Computed values

DFT (r2SCAN) run on ordered TiIn0.8Al0.2 [P4/mmm] (remark: the magnetic order is undecided) finished: net moment = 0.00 μB/atom
DFT (r2SCAN) run on SrNp2S5 [P21/c] finished: net moment = 0.75 μB/atom
DFT (r2SCAN) run on C15 LuFe2 finished: net moment = 1.24 μB/atom; vs measured: saturation moment per atom 0.95 μB (lower end of the range 2.85-3.00 quoted from two earlier measurements)
DFT (r2SCAN) run on CaMnO2 [P4/mmm], SL with (m, n) = (1, 1) (remark: not the ground state) finished: net moment = 1.25 μB/atom
r2SCAN+U run on Mn2(SO4)3 [P21/c] finished: net moment = 0.47 μB/atom
r2SCAN+U+rVV10 run on CsMnI3 [P63/mmc] finished: net moment = 0.00 μB/atom
DFT (LDA) run on NiTeBr [R3m], lattice parameters set to RhTeBr values finished: net moment = 0.00 μB/atom
DFT (r2SCAN) run on Ta2Be [I4/mcm] finished: net moment = 0.00 μB/atom
hybrid DFT (HSE06) run on CaNiO2 [P4/mmm] finished: net moment = 0.00 μB/atom
DFT (r2SCAN) run on CoRh2Al3 [P4/mmm] finished: net moment = 0.08 μB/atom
DFT (r2SCAN) run on Chevrel-phase BaMo6S8 finished: net moment = 0.13 μB/atom
PBE0 run on SiCO4 [I-4] finished: net moment = 0.00 μB/atom